DFT results

## Pt2Ni3 (space group R-3m, no. 166)
DFT (r2SCAN) results
shear modulus: 105 GPa
elastic modulus: 272 GPa
Poisson's ratio ν: 0.30
density ρ: 14.6 g/cm3
bulk modulus under hydrostatic loading: 222 GPa
universal anisotropy index A^U: 0.48

## Sc4NiN3 (space group P63/mmc, no. 194)
DFT (r2SCAN) results
density ρ: 4.57 g/cm3
decomposition energy ΔEd (compound minus competing phases): 128 meV per atom
E_coh per atom: 6.00 eV atom⁻¹
DOS at the Fermi level: 0.16 per eV per atom

## Pb2Sn3SeTe4 (space group C2/m, no. 12)
DFT (r2SCAN) results
computed band-gap energy: 0.33 eV

## InAuMg2S4 (space group I-42m, no. 121), biaxially strained by +1% in the (001) plane
hybrid DFT (HSE06) results
cell volume per atom: 23.5 Å³/atom

## NdS2 (space group P21/c)
DFT (r2SCAN) results
cell volume per atom: 22.2 Å³/atom
measured: NdS2 (P4/nmm): volume = 21.65 Å³/atom (diffraction)

## Rh3Ge (space group I4/mcm, no. 140)
DFT (r2SCAN) results
resistivity–mean free path product along the worst axis: 16.8 ×10⁻¹⁶ Ω m²

## SnHgS2 (space group P3m1), +0.5% uniaxial strain along [11-20]
hybrid DFT (HSE06) results
remark: doubtful: two programs disagree under PBEsol
computed minimum direct band gap: 1.068 eV

## Al2AuNiLa (space group P4/nmm, no. 129)
DFT (r2SCAN) results
dNN(Ni–Al): 2.42 Å
dNN(Au–Al): 2.61 Å
dNN(La–Ni): 3.23 Å

## α-Sr3(PO4)2 (space group R-3m), C on O's site, site 6c at 0 0 0.33
r2SCAN with HSE06 band edges results
remark: further charges may be stable
(0/−) level relative to the valence band maximum: 4.18 eV
(0/−) level's depth below the conduction band minimum: 3.26 eV
(−/2−) level relative to the valence band maximum: 4.77 eV
(−/2−) level's depth below the conduction band minimum: 2.67 eV

## ordered SmSe0.25S0.75 (space group C2/m, no. 12)
DFT (r2SCAN) results
ΔHf: -2.25 eV atom⁻¹

## Cu8Ge3 (space group C2/m, no. 12)
DFT-PBEsol results
ΔHf: 0.00 eV atom⁻¹

## Ni2SbTe (space group Pbcm, no. 57)
DFT (r2SCAN) results
electronic density of states N(EF) with SO coupling: 0.52 per eV per atom

## CaAg2Ge2 (space group I4/mmm), -2% uniaxial strain along [110]
PET-MAD-S 1.6 (machine-learned potential) results
lowest zone-center optical phonon frequency (negative if imaginary): 60.03 cm-1

## CrAlF5 (space group Immm, no. 71)
r2SCAN+U results
electron DOS mass mde: 1.4 m_0
effective density of states for electrons at T = 300 K: 4e+19 cm⁻³
energy offset of the next same-spin conduction band: 3.43 eV
energy offset to the CBM of the other spin channel: 1.59 eV
hole effective mass mh*: 4.5 m_0
valence band DOS mass: 9.4 m_0

## HfPt2Ce8O20 (space group C2, no. 5), (510) surface, on: cation
r2SCAN+U results
remark: with the H2O split
ΔE_ads(H2O) at a metal/metalloid cation site: -1.83 eV
ΔΔE_ads(H2O − NH3) at a metal/metalloid ion site: 0.48 eV

## Ga2AuRh4Ni (space group P4/mmm, no. 123)
r2SCAN + SOC results
MCA constant: -0.88 MJ/m³
magnetocrystalline anisotropy energy: -0.61 meV per magnetic atom
spin-only magnetisation: 0.29 T

## HgTe (space group P3221, no. 154), under +1.2% shear between [11-20] and [0001]
MACE-MPA-0 (machine-learned potential) results
lowest zone-center optical phonon frequency (negative if imaginary): 23.48 cm-1

## InAlSb2 (space group I-42d), Sb on Al's site, in the growth that favours it most
r2SCAN+rVV10 with HSE06 band edges results
defect formation energy of the +2 charge state for EF at the valence band edge: 0.38 eV
defect formation energy of the +1 charge state for EF at the valence band edge: 0.80 eV
defect formation energy of the 0 charge state for EF at the valence band edge: 1.61 eV
defect formation energy of the -1 charge state for EF at the valence band edge: 2.99 eV
defect formation energy of the -2 charge state for EF at the valence band edge: 4.45 eV
defect formation energy of the -3 charge state for EF at the valence band edge: 6.23 eV

## BaTiO3 (space group Amm2), interstitial Ba
r2SCAN with HSE06 band edges results
remark: By its imaginary polar vibration the perfect crystal would distort at 0 K, and these numbers are for the undistorted form
(2+/+) level relative to the valence band maximum: 3.44 eV

## Au2Ca3Sr2 (space group C2/m, no. 12)
DFT (r2SCAN) results
elastic constant C46: 0.6 GPa

## V5Ru2Fe (space group I4/mmm), +2% uniaxial strain along [001], other dimensions held
mBEEF results
density of electronic states g(E) within roughly 0.2 eV on either side of the Fermi level: 0.736 states/eV per atom

## GaCd2AgS4 (space group I-42m, no. 121)
r2SCAN + SOC results
undoped electrical conductivity over relaxation time along the a axis at 900 K: 0.0012 ×10¹⁸ per Ω m s
undoped electrical conductivity over relaxation time along the c axis at 900 K: 0.0013 ×10¹⁸ per Ω m s

## TiCrTe4 (space group C2/m, no. 12)
r2SCAN+rVV10 results
unsigned on-site spin magnetic moment (Cr, w/ SOC): 2.98 Bohr magnetons
total spin magnetic moment with spin-orbit coupling: 2.71 μB per formula unit

## CsTi2(PO3F)2(PO4)F2 (space group P2/c)
DFT (r2SCAN) results
cell volume per atom: 15.9 Å³/atom